First-principles data

At the r2SCAN+rVV10 level, GaSbTe [R-3m] shows an enthalpy of formation of -0.24 eV/atom.
At the HSE06 level, CoNi5Cu4 [P4/mmm] (remark: doubtful: it includes the strain energy of another functional's geometry) shows an enthalpy of formation of 0.07 eV/atom.
At the r2SCAN level, CaPd2Ga3 [P6/mmm] shows an enthalpy of formation of -0.69 eV/atom.
At the r2SCAN+D4 level, InAl2GaAsSb3 [Pm] shows an enthalpy of formation of -0.27 eV/atom.
At the r2SCAN level, Pd3Ge [Cmcm] shows an enthalpy of formation of -0.40 eV/atom.
At the r2SCAN level, Pt3Sb2S2 [I213] shows an enthalpy of formation of -0.38 eV/atom.
At the r2SCAN level, CoNi7Pt4 [P-1] shows an enthalpy of formation of -0.09 eV/atom.
At the r2SCAN+U level, a random alloy of Sr2Cr0.75Al0.25TaO6 [Fm-3m] (remark: The cell didn't keep the structure that is given, since the atoms of one kind of site moved 0.18 Å together, so its values are those of a distorted form) shows an enthalpy of formation of -3.27 eV/atom.
At the LDA level, In4GaP4Sb [R3m] (remark: doubtful: it includes the strain energy of another functional's geometry) shows an enthalpy of formation of -0.15 eV/atom.
According to LDA, CaSbO2Cl [P21/m] has an enthalpy of formation of -2.25 eV/atom.
According to r2SCAN, Sr2AgTcO6 [P21/c] has an enthalpy of formation of -2.03 eV/atom.
At the r2SCAN level, CaRh3As2 [C2/m] shows an enthalpy of formation of -0.81 eV/atom.
According to WC, Pt2Ni [P-3m1] has an enthalpy of formation of -0.04 eV/atom.
At the r2SCAN+rVV10 level, Li2V7Si4S16 [Pm] shows an enthalpy of formation of -1.12 eV/atom.
At the r2SCAN level, a random substitutional alloy of V0.25Hf0.75B2 [P6/mmm] shows an enthalpy of formation of -0.94 eV/atom.
According to PBEsol, TiMoN2 [R-3m] has an enthalpy of formation of -1.16 eV/atom.
According to r2SCAN, ScS2 [C2/m] has an enthalpy of formation of -1.80 eV/atom.
According to WC, ScSnIO6 [P312] has an enthalpy of formation of -1.52 eV/atom.
At the RPA@PBEsol level, Fe3Cu [Pm-3m] (remark: doubtful: it includes the strain energy of another functional's geometry) shows an enthalpy of formation of 0.15 eV/atom.
According to r2SCAN, Rh4PtGa5 [P4/mmm] has an enthalpy of formation of -0.67 eV/atom.
At the LAK level, M'-type YTaO4 (remark: doubtful: it includes the strain energy of another functional's geometry) shows an enthalpy of formation of -3.67 eV/atom. Measurements on YTaO4 (P2/c) find a formation enthalpy of -2067 kJ/mol (M' monoclinic, powder, 298 K, oxide melt solution calorimetry with literature oxide enthalpies).
At the r2SCAN+rVV10 level, C18H12CoN2S2 [P21/c] shows an enthalpy of formation of 0.00 eV/atom.
According to r2SCAN, Hf3Zr2 [Cmcm] has an enthalpy of formation of 0.01 eV/atom.
At the r2SCAN level, Na2PuSe2S [C2/m] shows an enthalpy of formation of -1.60 eV/atom.
At the N12 level, Zn2Al [C2/m] shows an enthalpy of formation of 0.03 eV/atom.
According to r2SCAN, CuMg2AlSe4 [I-42m] has an enthalpy of formation of -1.09 eV/atom.
At the PBEsol level, Ta5NbAs2P4 [P1] shows an enthalpy of formation of -0.90 eV/atom.
At the AM05 level, Sr2AuO2I [R-3m] (remark: doubtful: it includes the strain energy of another functional's geometry) shows an enthalpy of formation of -1.88 eV/atom.
According to r2SCAN, Rh2Be7 [Cmcm] has an enthalpy of formation of -0.46 eV/atom.
At the vdW-DF2 level, YAg2 [I4/mmm] shows an enthalpy of formation of -0.39 eV/atom. Experiment gives it a formation enthalpy of -79.8 kJ/mol (high-temperature direct synthesis calorimetry).
According to BLYP, LaFe4Sb12 [Im-3] has an enthalpy of formation of -0.06 eV/atom.
At the r2SCAN+rVV10 level, NbPd3Se4 [P-43m] shows an enthalpy of formation of -0.46 eV/atom.